Computed values

When beta-cristobalite silica [I-42d, No. 122] is calculated with r2SCAN meta-GGA, the mean atomic volume is 15.0 A^3/atom. In experiments on SiO2 (P3221), the volume is 12.56 Å³/atom (diffraction).
When Ba3Cr2O8 [C2] (transition: Curie) is calculated with r²SCAN fit to orders, mean field, the mean-field T_C from exchange constants fitted to the energies of magnetic configurations is 35 K.
We ran GW (G0W0@PBE) on ZrPtGe [F-43m, No. 216] and found that its theoretical direct band gap is 2.431 eV.
When ScGaIn2O6 [R3, No. 146] is calculated with SevenNet-l3i5 (machine-learned potential), the formation enthalpy is -2.09 eV/atom.